[r2SCAN+U shifted to the HSE06 gap] NaCeScCl6 (space group C2/c): long-wavelength limit of the optical refractive index n_∞ = 1.89, electronic part of the relative permittivity (ε_el) = 3.59, optical constant n at 589 nm = 1.74, long-wavelength refractive-index anisotropy = 0.444, optical birefringence at 589 nm = 0.083, absorption threshold for vertical transitions at α = 1 μm⁻¹ = 1.50 eV
[PET-MAD-S 1.6 (machine-learned potential)] Rb2Li2SeTe (space group P4mm): atomic volume = 29.3 Å³ per atom
[DFT (r2SCAN)] Ca2La3Mg3 (space group Immm): bulk resistivity times mean free path along the axis where the product is largest = 62.0 ×10⁻¹⁶ Ω m², transport spin polarization = 3 %
[HSE06+SOC] BaLaAuSe2S (space group Cmcm), mobile electrons: highest power factor normalised by the relaxation time at room temperature = 5.0 ×10¹⁰ W/(m K² s), highest power factor normalised by the relaxation time at 600 K = 15 ×10¹⁰ W/(m K² s), highest power factor normalised by the relaxation time at 900 K = 28 ×10¹⁰ W/(m K² s)
[r2SCAN shifted to the HSE06 gap] Cs3TcF7 (space group P4/mbm): absorption threshold for vertical transitions at α = 1 μm⁻¹ = 5.87 eV, calculated absorption onset energy minus bandgap = 1.39 eV, absorption threshold for vertical transitions at α = 10 μm⁻¹ = 7.41 eV, 589 nm absorption coefficient due to k-conserving transitions = 0.00 per μm, theoretical maximum power conversion efficiency of a 0.5 μm thick solar cell from direct absorption = 0.0 %
[r2SCAN+rVV10] NiAl(110)/monolayer MoSSe (S side down): unrelaxed separation energy per unit area = 0.876 J m⁻², interfacial spacing = 2.333 Å, contact work function = 4.873 eV, vacuum-level shift ΔE_vac upon sheet adsorption = -0.655 eV
[DFT (r2SCAN)] defect chalcopyrite CdAl2S4 (space group I-4): atomic volume = 22.7 Å³ per atom; vs observed: volume 22.82 Å³/atom (diffraction)
[DFT (r2SCAN)] Ti2Cr2N3 (space group I4/mmm), +4.5% shear strain between [110] and [001]: calculated VBM–CBM gap = 0.00 eV
[DFT (r2SCAN)] Cu3Zn (space group Pmmn): ΔE_f = -0.07 eV/atom; vs observed: Cu3Zn (phase not stated): formation enthalpy -30.1 kJ/mol (298 K)
[HISS] InGaSe2 (space group Pmm2), freestanding sheet, layer count 1: calculated VBM–CBM gap = 2.81 eV
[hybrid DFT (HSE06)] KYCrCl6 (space group C2/c): calculated VBM–CBM gap = 3.30 eV
[SevenNet-l3i5 (machine-learned potential)] Sn2Pb3Se2Te3 (space group R3m): ΔE_f = -0.42 eV/atom
[DFT (r2SCAN)] Ag2Au2Zn (space group C2/c): R(450 nm) = 73 %, R(550 nm) = 86 %, R(633 nm) = 89 %, R(650 nm) = 89 %
[r2SCAN+U] SrCoF4 (space group Ama2): electric field gradient V_zz at Sr = 8.65 ×10²¹ V/m², electric field gradient asymmetry η at the strontium nucleus = 0.60, absolute value of eQV_zz/h at the strontium nucleus = 63.8 MHz, maximum strontium nuclear quadrupole resonance (NQR) frequency = 10.3 MHz, electric field gradient V_zz at Co = 10.2 ×10²¹ V/m², electric field gradient asymmetry η at the cobalt nucleus = 0.15
[PET-OMat-S (machine-learned potential)] LaNiO4 (space group P-1), -2% uniaxial strain along [001]: lowest Γ-point phonon frequency excluding acoustic modes (imaginary reported as negative) = 92.43 1/cm
[DFT (PBEsol)] Zr4Si2CN (space group P-3m1), lattice parameters set to Ti4Si2CN values: bulk modulus = 390 GPa
[r2SCAN+rVV10] trigonal GeO2(10-10)/ScAlN2(100) [wurtzite (11-20)]: work of separation (WoS) = 3.25 J m⁻², minimum interfacial distance = 1.78 Å, potential step due to the interface dipole = 0.88 eV
[DFT (r2SCAN)] Y2Co2NiB6 (space group Cmmm) (remark: metallic, and in good metals electrons carry most of the heat): electronic thermal conductivity from the Wiedemann–Franz law at room temperature = 29 W/(m K), Pugh's ratio B/G = 1.35, speed of sound (longitudinal) = 8.19 km/s, shear wave velocity = 5.00 km/s, mean acoustic wave velocity = 5.52 km/s, T_D = 754 K, amorphous limit of the lattice thermal conductivity = 2.1 W/(m K)
[SevenNet-0+D3(BJ) (machine-learned potential)] Ag2MnTeO6 (space group R3): bulk modulus = 90 GPa
[r2SCAN+rVV10] MgTiSb2F12 (space group P3): G-modulus = 12 GPa, Young's modulus E = 32 GPa
[DFT (r2SCAN)] YRh4B4 (space group P42/n): Y 4d PDOS per atom integrated over occupied states = 1.8, normalized first moment of the occupied Y 4d projected density of states about E_F = -3.18 eV, Rh 4d PDOS per atom integrated over occupied states = 8.1, normalized first moment of the occupied Rh 4d projected density of states about E_F = -3.65 eV, B 2p PDOS per atom integrated over occupied states = 2.4, normalized first moment of the occupied B 2p projected density of states about E_F = -4.73 eV
[DFT (PBEsol)] Mo2NbSb (space group P42/mmc): C33 = 373.7 GPa, C44 = 93.95 GPa, isotropic Poisson ratio (VRH) = 0.292, longitudinal wave speed c_L in a polycrystal = 6.012 km/s, polycrystalline transverse sound velocity = 3.258 km/s, θ_D^el = 423.4 K
[DFT (r2SCAN)] Sc6Ni2Rh (space group Immm): volume-normalized absorption cross section of a small nanosphere in water (400–700 nm) = 16 μm²/μm³, volume-normalized absorption cross section of a small nanosphere in water (700–1350 nm) = 4.8 μm²/μm³
[r2SCAN+SOC] Mg3HgTe4 (space group P-43m), holes: thermopower at room temperature for a doping level of 1e+18 cm⁻³ = 526 uV/K, thermopower at room temperature for a doping level of 1e+19 cm⁻³ = 330 uV/K, thermopower at room temperature for a doping level of 1e+20 cm⁻³ = 150 uV/K, thermopower at room temperature for a doping level of 1e+21 cm⁻³ = 46 uV/K
[r2SCAN+rVV10] Ba2AgZrSe5 (space group Cmc21): bulk resistivity times mean free path along the axis where the product is largest = 413 ×10⁻¹⁶ Ω m²
[DFT (PBEsol)] MgLaCuP2 (space group P3m1), -1.6% biaxial strain in the (11-20) plane: lowest Γ-point phonon frequency excluding acoustic modes (imaginary reported as negative) = 102.1 1/cm
[DFT (r2SCAN)] Sc2Mn4Fe3C3 (space group C2/c): atomic volume = 11.7 Å³ per atom
[BEEF-vdW] Cd4Bi (space group P-3m1), on the lattice of In4Bi: calculated VBM–CBM gap = 0.00 eV
[DFT (r2SCAN)] ScZr2N3 (space group P-3m1): elastic tensor component C11 = 466 GPa, elastic tensor component C12 = 130 GPa, elastic tensor component C13 = 142 GPa, elastic tensor component C33 = 450 GPa, elastic tensor component C44 = 179 GPa, elastic tensor component C14 = 18.6 GPa
[WC] NbMoAl6 (space group P4/mmm), ε = -4.5% along [001], all other strain components zero: density of states within about 0.2 eV of the Fermi energy = 0.487 states/eV per atom
[DFT (r2SCAN)] Fe8Si (space group I4/mmm): electric field gradient V_zz at Si = 0.82 ×10²¹ V/m², electric field gradient asymmetry η at the silicon nucleus = 0.00
[r2SCAN+U] CsK2Mn(PO4)2 (space group C2/m): magnetization M = 0.00 μB/atom